Calculated properties

formula  space group  theory  bulk elastic modulus [GPa]  measured
WGe2Ru  Fm-3m  GGA-PBEsol  226  -
L12 VRh3  -  r²SCAN  280  -
TaMo5Pt2  P-4m2  PET-OMat-S (machine-learned potential)  240  -
Sn3Si5  P-4m2  GGA-PBEsol  68  -
HgF  I4/mmm  r²SCAN  46  -
Ni2PSe  P-6m2  GGA-PBE  134  -
HfNiGa  P-62m  r²SCAN  163  -
GdTi2B6  P6/mmm  r²SCAN  219  -
NiCoAl2O6  R3  r2SCAN+U  232  -
MoTaW2  P4/mmm  PET-OMat-S (machine-learned potential)  257  -
Co2O(PO4)  P-1  r2SCAN+U  129  -
MgAlSi  P4/nmm  r²SCAN  71  -
Zn2ScAl3O8  Cm  SevenNet-l3i5 (machine-learned potential)  181  -
corundum-type In2O3  R-3c  r²SCAN  176  bulk modulus 176 GPa (powder, room-temperature X-ray diffraction in a diamond anvil cell)
Li2O  Fm-3m  DFT-LDA  94  bulk modulus 82 GPa (300 K, from elastic constants by inelastic neutron scattering)
FeGa2Se4  P-42m  r2SCAN+rVV10  50  -